C11: theory against experiment

bunsenite (NiO). Experiment gives 270 GPa and 344.6 GPa (bunsenite, single crystal, 298 K). Calculations give 337 GPa with DFT (PBE), 390 GPa with HSE06 hybrid DFT, 402 GPa with r2SCAN meta-GGA, 393 GPa with DFT (PBEsol) and 300 GPa with RPBE.

hexagonal ReB2 (P63/mmc). Experiment gives 674 GPa (hexagonal ReB2 type, 295 K, resonant ultrasound spectroscopy). Calculations give 700 GPa with HSE06 hybrid DFT, 638 GPa with DFT (PBE), 686 GPa with DFT-LDA, 663 GPa with DFT (PBEsol) and 700 GPa with PBE0.

1T-TiSe2. Measurements give 120 GPa (trigonal, single crystal, inelastic neutron scattering). Calculations give 112 GPa with r2SCAN meta-GGA, 115 GPa with DFT (PBEsol), 91.7 GPa with DFT (PBE), 115 GPa with PBE0 and 127.4 GPa with DFT-LDA.

L12 YbAl3. Measurements give 166 GPa (cubic AuCu3-type, single crystal, 300 K, inelastic x-ray scattering) and 193 GPa (cubic AuCu3-type, single crystal, 10 K, inelastic x-ray scattering). Calculations give 160 GPa with r2SCAN meta-GGA.

rutile GeO2 (P42/mnm). Experiment gives 337.2 GPa (rutile structure, 298 K). Calculations give 328 GPa with r2SCAN meta-GGA, 330 GPa with HSE06 hybrid DFT, 323.2 GPa with DFT-LDA, 333 GPa with PBE0 and 293.3 GPa with DFT (PBEsol).

dolomite CaMg(CO3)2 (R-3). In the lab it is 205 GPa (dolomite) and 206 GPa (Brillouin scattering). Calculations give 205 GPa with PBE0, 188 GPa with DFT (PBE), 212 GPa with r2SCAN meta-GGA, 200.9 GPa with PET-OMAD-S (machine-learned potential) and 226 GPa with DFT-LDA.

beta-Sn (I41/amd). In the lab it is 73.5 GPa (tetragonal, single crystal, 293 K), 73.4 GPa (β (body-centered tetragonal)), 75.29 GPa (white tin, single crystal, 288 K) and 72.3 GPa (β-Sn (white), 300 K). Calculations give 69.4 GPa with MACE-MPA-0 (machine-learned potential), 63.81 GPa with DFT (PBEsol), 66.64 GPa with PET-OMAD-S (machine-learned potential), 81.36 GPa with r2SCAN meta-GGA and 84.18 GPa with DFT-LDA.

InPS4 (I-4). In the lab it is 43.68 GPa (Brillouin scattering) and 43.8 GPa (Brillouin scattering). Calculations give 36.64 GPa with DFT (PBEsol), 44.25 GPa with DFT-LDA, 38 GPa with r2SCAN meta-GGA, 36.34 GPa with PET-OMat-S+D3(BJ) (machine-learned potential) and 29.71 GPa with DFT (PBE).

2H-MoS2. In the lab it is 238 GPa. Calculations give 230 GPa with r2SCAN+rVV10.

perovskite RbMnF3 (Pm-3m). In the lab it is 117 GPa (single crystal, 298 K, adiabatic), 117.4 GPa (single crystal, 300 K, sound velocity) and 116.5 GPa (298 K, Brillouin light scattering). Calculations give 122 GPa with r2SCAN+U.

L21 Ni2MnGa. In the lab it is 152 GPa (L2_1). Calculations give 167.4 GPa with MACE-MPA-0 (machine-learned potential), 148.3 GPa with PET-OMat-S (machine-learned potential), 122.9 GPa with CHGNet 0.3.0 (machine-learned potential), 118.9 GPa with r2SCAN meta-GGA and 190.2 GPa with DFT (PBEsol).

rock-salt NaCl. Experiment gives 48.7 GPa (halite, single crystal) and 49.1 GPa (293 K). Calculations give 68.5 GPa with HSE06+D3, 47.49 GPa with DFT (PBE), 59.7 GPa with r2SCAN meta-GGA, 62.1 GPa with rVV10 and 55.26 GPa with DFT (PBEsol).

KF (Fm-3m). Experiment gives 64.9 GPa (single crystal, 300 K) and 64.8 GPa (NaCl type, single crystal, 300 K, adiabatic). Calculations give 65.5 GPa with HSE06 hybrid DFT, 65.5 GPa with PBE0, 66.09 GPa with PET-OMAD-S (machine-learned potential), 77.4 GPa with r2SCAN meta-GGA and 72.67 GPa with DFT (PBEsol).

sillenite-type Bi12SiO20. In the lab it is 129.8 GPa (cubic, single crystal, 298 K) and 128 GPa (295 K). Calculations give 127 GPa with DFT (PBEsol), 121 GPa with PBE0, 127 GPa with revTPSS, 118 GPa with HSE06 hybrid DFT and 104 GPa with DFT (PBE).

fluorite CaF2. In the lab it is 164.4 GPa (single crystal, 293 K, ultrasonic), 164.2 GPa (298 K, adiabatic) and 165 GPa (293 K). Calculations give 165 GPa with HSE06 hybrid DFT, 165 GPa with PBE0, 172 GPa with r2SCAN meta-GGA, 186.2 GPa with DFT-LDA and 159 GPa with revTPSS.

rock-salt KBr. In the lab it is 34.68 GPa (cubic, single crystal, 298 K), 33.3 GPa (single crystal, 298 K) and 34.5 GPa (293 K). Calculations give 39.08 GPa with r2SCAN meta-GGA, 50.33 GPa with DFT-LDA, 20.14 GPa with SevenNet-0 (machine-learned potential), 32.7 GPa with PBE0 and 32.7 GPa with HSE06 hybrid DFT.